DFT results

At the r²SCAN+U level, CaCuGe2O6 (C2/c, monoclinic) shows a shortest Ge–O bond length of 1.71 angstrom, a shortest Cu–O bond length of 1.95 angstrom and a shortest Ca–O bond length of 2.33 angstrom.

At the r²SCAN+U level, CuRu2O6 (C2) shows a shortest Ru–O bond length of 1.89 angstrom and a shortest Cu–O bond length of 1.93 angstrom.

According to r²SCAN, perovskite CaMnO3(0 1 1) (Pnma, orthorhombic) has a surface energy γ of 1.49 J m⁻².

According to r²SCAN, NaLiZn2F6 (C2/c) has a Zn 3d PDOS per atom integrated over occupied states of 9.9, a normalized first moment of the occupied Zn 3d projected density of states about the VBM of -2.84 eV, a F 2p PDOS per atom integrated over occupied states of 5.8 and a normalized first moment of the occupied F 2p projected density of states about the VBM of -2.06 eV.

According to r²SCAN, NiPdAgIn (F-43m) has an imaginary part of the interband dielectric function at 3 eV of 7.6 and an imaginary part of the interband dielectric function at 5 eV of 4.8.

At the r²SCAN+rVV10 level, Sr(SH)2 (P-3m1, trigonal) shows an energy offset between the first and second valence bands of 0.00 eV.

At the r²SCAN level, Co substituting for Al (site 3 of 3) in Sc2GaAl3N6 (P4mm) (1 in 12) shows a substitution energy E_sub of 3.26 eV.

According to r²SCAN, LiTlO2 (I41/amd, tetragonal) has a cell volume per atom of 11.9 Å³/atom.

At the LAK level, rock-salt HfN shows a c33 of 601 GPa, a c44 of 121 GPa and a c66 of 121 GPa. Experimentally, it has a C44 of 150 GPa (295 K, neutron scattering).

According to HSE06 with spin–orbit coupling, holes in CsAlO2 (Fd-3m) has a peak relaxation-time-normalized power factor at room temperature of 36 ×10¹⁰ W/(m K² s), a peak relaxation-time-normalized power factor at 600 K of 57 ×10¹⁰ W/(m K² s) and a peak relaxation-time-normalized power factor at 900 K of 67 ×10¹⁰ W/(m K² s).

At the r²SCAN+rVV10 level, KBiSnS3 (P21/m, monoclinic) shows an electron effective mass m* of 0.42 m0.

At the r²SCAN level, Y3SbO7 (P-1, triclinic) shows a r2SCAN band gap before spin-orbit correction of 4.03 eV.

At the r²SCAN with spin–orbit coupling level, holes in YbMgSn (P-62m) (remark: The undoped crystal's own electrons and holes change the coefficient by 10 μV/K or more up to 10²¹ per cm³ at 300 K, up to 10²¹ at 600 K and up to 10²¹ at 900 K, and the second set's often at heavier doping and lower temperature too. Those values, of which some even have their sign reversed, hang on the overlap, and on giving electrons and holes the same relaxation time. r2SCAN can close a real gap; The holes are so heavy that they may hop rather than move in bands, which the calculation assumes) shows a Seebeck coefficient at 900 K and a carrier concentration of 1e+18 cm⁻³ of -91 μV/K, a Seebeck coefficient at 900 K and a carrier concentration of 1e+19 cm⁻³ of -91 μV/K, a Seebeck coefficient at 900 K and a carrier concentration of 1e+20 cm⁻³ of -92 μV/K and a Seebeck coefficient at 900 K and a carrier concentration of 1e+21 cm⁻³ of -100 μV/K.

At the r²SCAN+rVV10 level, Li2SnGeCl6 (R3) shows a cell volume per atom of 24.3 Å³/atom.

At the r²SCAN+U level, Ga4V2O9 (P-3c1) (at 300 K) shows a lattice contribution to the thermal conductivity parallel to a of 4.8 W/m-K, a κph ∥ b of 4.8 W/m-K and a c-axis phonon thermal conductivity kph of 7.8 W/m-K.

According to PBEsol, Ti3ZrBi2P2 (P3m1, trigonal) has a density of states within about 0.2 eV of the Fermi energy of 0.400 states/eV per atom, a G_VRH of 65.56 GPa, a VRH Young's modulus of 165.2 GPa, a c11 of 175.7 GPa, a c12 of 77.23 GPa and a c13 of 87.35 GPa.

According to r²SCAN+U, CoMn4O8 (C2/m) has an elastic stiffness C44 of 33.4 GPa, an elastic stiffness C55 of 31.6 GPa, an elastic stiffness C66 of 104 GPa, an elastic stiffness C15 of 3.5 GPa, an elastic stiffness C25 of 2.3 GPa and an elastic stiffness C35 of 5.3 GPa.

According to r²SCAN, PtZnSn (F-43m) has a Pt-5d N(EF) per eV per Pt atom of 0.23, a Zn-3d N(EF) per eV per Zn atom of 0.011, a Sn-5s N(EF) per eV per Sn atom of 0.072 and a Sn-5p N(EF) per eV per Sn atom of 0.53.

At the r²SCAN with spin–orbit coupling level, RhAsO4 (I41md, tetragonal) (remark: The undoped crystal's own electrons and holes change the coefficient by 10 μV/K or more up to 10¹⁹ per cm³ at 300 K, up to 10²⁰ at 600 K and up to 10²¹ at 900 K, and the second set's often at heavier doping and lower temperature too. Those values, of which some even have their sign reversed, hang on the gap, and on giving electrons and holes the same relaxation time. r2SCAN usually makes a gap too narrow. HSE06 gives these bands a gap of 1.50 eV) shows a 300 K conductivity-to-relaxation-time ratio (undoped) of 0.022 ×10¹⁸ per Ω m s, a 600 K conductivity-to-relaxation-time ratio (undoped) of 0.78 ×10¹⁸ per Ω m s and a 900 K conductivity-to-relaxation-time ratio (undoped) of 3.1 ×10¹⁸ per Ω m s.

At the r²SCAN+rVV10 level, InSnBr4Cl (C2/m) shows an energy above the convex hull of 97 meV per atom, an E_coh of 2.83 eV per atom, a density of 3.66 g/cm³ and a formation energy with SOC of -0.917 eV per atom.

According to r²SCAN, MgPdZn2Ga (Cmcm, orthorhombic) has a Vzz(Ga) of -10.4 ×10²¹ V/m², an asymmetry parameter of the electric field gradient at Ga of 0.21, a magnitude of the Ga quadrupole coupling constant of 43.0 MHz and a highest ν_NQR(Ga) of 21.7 MHz.

According to r²SCAN, NaRh2(P2O7)2 (P-1) has a magnetization M of 0.05 μB per atom.

At the r²SCAN level, LiGaS2 (I-42d, tetragonal) shows a cell volume per atom of 20.0 Å³/atom. In experiments on LiGaS2 (Pna21), the volume is 19.90 Å³/atom (diffraction).

At the r²SCAN level, YAl2N3 (Cmc21, orthorhombic) (for T = 600 K) shows a Λ_median of heat-carrying phonons of 53 nm, a median speed of heat-carrying phonons of 3.9 km s⁻¹ and a median heat-carrier lifetime of 12 ps.

At the r²SCAN level, LaNiC2 (Amm2) shows a cell volume per atom of 13.9 Å³/atom.

According to r²SCAN+rVV10 with HSE06 band edges, fcc Cu (100) deposited on tetragonal Ba4Sb2O (001) (remark: this method failed a lab check: a barrier's change between two metals on one substrate) has an n-type Schottky barrier of 0.0840 eV and a p-type Schottky barrier of 0.872 eV.

At the r²SCAN level, a self-trapped hole (STH) in MgTa2Ir3Sb3 (Cc, monoclinic) (remark: no self-trapped carrier was found) shows a self-trapping energy of 0.00 eV.

According to r²SCAN, SmAgSi (P-62m, hexagonal) has a λ at the reflectance dip of 620 nm and a R_min at the reflectivity dip of 46 %.

According to HSE06, ScNb2Pt6Ni3 (C2/m, monoclinic) has a calculated E_gap of 0.00 eV.

According to r²SCAN, Sr2Cu3AuGa4 (P-4m2, tetragonal) has an imaginary part of the interband dielectric function at 3 eV of 4.8 and an imaginary part of the interband dielectric function at 5 eV of 6.1.

According to PBEsol, ScSi3 (Cmcm) has a bulk modulus B of 101 GPa.

At the r²SCAN level, U2Ir2In (P4/mbm, tetragonal) shows an ωp of 1.70 eV, an RMS Fermi velocity of 1.51 ×10⁵ m/s, a ρ0λ product of 29.8 ×10⁻¹⁶ Ω m², a minimum unscreened plasma frequency of 1.64 eV, a highest plasma frequency ωp in any direction of 1.81 eV and a ρ0λ along the best axis of 26.6 ×10⁻¹⁶ Ω m².